| compound | space group | case | functional | remark | result | measured |
|---|---|---|---|---|---|---|
| HfRuPdGa | I-4m2 | - | r²SCAN | - | quadrupole coupling size (Ru) 28.1 MHz; highest NQR line (Ru) 8.44 MHz; field gradient Vzz (Pd) 3.34 ×10²¹ V/m²; field gradient's asymmetry (Pd) 0.00; quadrupole coupling size (Pd) 53.4 MHz; highest NQR line (Pd) 16.0 MHz | - |
| Cs2HgWCl6 | R-3m | - | r²SCAN+U+rVV10 | - | energy above hull 110 meV/atom; density 3.98 g/cm³ | - |
| CdNiCl4 | C2/m | - | r²SCAN+U+rVV10 | - | hole mass (along b) 1.4 m_e; hole mass (along a) 3.5 m_e; hole mass (normal to the ab plane) 14 m_e | - |
| AgGaGeSe4 | I-4 | holes | r²SCAN+SOC | - | highest power factor over relaxation time (300 K) 43 ×10¹⁰ W/(m K² s); highest power factor over relaxation time (600 K) 54 ×10¹⁰ W/(m K² s); highest power factor over relaxation time (900 K) 54 ×10¹⁰ W/(m K² s) | - |
| GeVSe3 | P-1 | - | r²SCAN+rVV10 | - | band centre from the valence band top (filled shells, Se 4p) -2.67 eV | - |
| Li4ZnH6 | Cc | - | HSE06 | - | calculated band gap 5.18 eV | - |
| Sc4RhIr2 | R-3m | - | r²SCAN | - | states at Fermi level with spin-orbit coupling 0.56 per eV per atom; cohesive energy with spin-orbit coupling 5.85 eV/atom | - |
| In0.5Al0.25Ga0.25As/In0.5Al0.0625Ga0.4375As heterojunction on a (001) InP substrate | - | - | HSE06+SOC | - | electron barrier from the first layer into the second -0.175 eV; hole barrier from the first layer into the second -0.096 eV; calculated first layer's gap 1.013 eV; calculated second layer's gap 0.742 eV | - |
| LaCuAl3 | I4mm | - | r²SCAN | - | phonon energy below which half of the resistivity at 77 K lies 14 meV | - |
| CuIn2 | Fm-3m | - | GGA-PBEsol | - | formation energy -0.03 eV per atom | - |
| Fe3Ga2 | R-3m | - | r²SCAN | - | volume 13.7 Å³ per atom | - |
| HfTiMnCo | F-43m | - | r²SCAN | - | volume 14.3 Å³ per atom | - |
| TiNbFe3Pt3 | Pmmm | 2 + 2 superlattice | GGA-PBEsol | - | formation energy -0.51 eV per atom | - |
| C12H12O4 | P-1 | - | r²SCAN+rVV10 | - | nearest neighbours (C–H) 1.08 Å; nearest neighbours (C–O) 1.22 Å; nearest neighbours (C–C) 1.35 Å | - |
| MgGa2F6 (0 1 0) surface | C2/c | terminated by 2 F, with 2 F and Mg beneath | r²SCAN | - | tensile surface stress averaged over directions -0.3 N/m | - |
| Rb3CeAc2O6 | C2/m | - | r²SCAN+U | - | energy above hull 4 meV/atom; density 6.35 g/cm³ | - |
| Sc5Ni9Si7 | P-6 | - | r²SCAN | - | shear modulus 82.8 GPa; Young's modulus 211 GPa; Poisson ratio 0.27; density 5.52 g/cm³; hydrostatic bulk modulus 154 GPa; universal anisotropy index 0.26 | - |
| HfFeCo2 | R-3m | - | r²SCAN+SOC | - | orbital moments (spins along c, Co) 0.093 μB; orbital moments (spins along a, Co) 0.090 μB | - |
| film of Ni(001) on La2SiO5(−101) | - | - | r²SCAN+rVV10 with HSE06 band edges | - | electron barrier 2.82 eV | - |
| Sc3AlN4 | Pm-3m | +4.5% biaxial strain in the (001) plane | HSE12s | - | calculated smallest direct gap 1.582 eV | - |
| Ca3Cu8O11 | P2/m | - | HSE06 | - | bulk modulus in HSE06 109 GPa; shear modulus in HSE06 46 GPa; Young's modulus in HSE06 121 GPa | - |
| V2W5Mo5 | C2/m | - | r²SCAN | - | width of hyperbolic range 0.00 eV; mean interband ε2 from 800 to 2500 nm 31 | - |
| Sr2ZnAsN | P21/m | - | r²SCAN | - | rms displacement along one axis at 298 K (Sr) 0.093 Å; rms displacement along one axis at 298 K (Zn) 0.093 Å; rms displacement along one axis at 298 K (As) 0.094 Å; rms displacement along one axis at 298 K (N) 0.095 Å | - |
| Ba2LaTaO6 | C2/m | - | PET-MAD-S 1.6 (machine-learned potential) | without LO-TO splitting | highest zone-center phonon frequency 767 cm⁻¹ | - |
| Sr2Pt4CuAs3 | P-4m2 | - | r²SCAN | - | plasma frequency 4.18 eV; rms Fermi velocity 5.62 ×10⁵ m/s; resistivity times mean free path 16.2 ×10⁻¹⁶ Ω m²; lowest plasma frequency 3.34 eV; highest plasma frequency 4.55 eV; resistivity times mean free path along best axis 13.5 ×10⁻¹⁶ Ω m² | - |
| Ga2TeS4 | I4/m | - | r²SCAN+rVV10 | - | mean Bader basin volume (Ga) 12.0 Å³; mean Bader basin volume (Te) 30.7 Å³; mean Bader basin volume (S) 26.6 Å³ | - |
| C12H17ClN4O | P-1 | - | r²SCAN+rVV10 | - | electron density of states mass 14 m_e; effective density of conduction states at 300 K 1.3e+21 per cm³; distance to the next conduction band 0.02 eV; hole mass 4.6 m_e; hole density of states mass 5.4 m_e; effective density of valence states at 300 K 3.1e+20 per cm³ | - |
| PtCu5Al6 | Immm | - | r²SCAN | - | permittivity at 633 nm (ε1) -15; permittivity at 633 nm (ε2) 31 | - |
| Rb2HgO | Cm | - | HSE06 | - | calculated band gap 1.47 eV | - |
| CuNbO3 | P-1 | - | the learned potential PET-MAD, at its own relaxed structure and not DFT's | - | volume in a learned potential, at its own relaxed structure 13.55 Å³ per atom; formation energy in a learned potential, at its own relaxed structures -2.147 eV per atom; energy above rivals in a learned potential, at its own relaxed structures 18 meV per atom | CuNbO3 (C2/m): volume = 13.54 Å³/atom (diffraction) |
| In3Al5O12 | Ia-3d | - | r²SCAN | - | quadrupole coupling size (O) 0.318 MHz; highest NQR line (O) 0.086 MHz | - |
| ZrVB2 | Amm2 | - | r²SCAN | - | permittivity at 633 nm (ε1) 5.1; permittivity at 633 nm (ε2) 21 | - |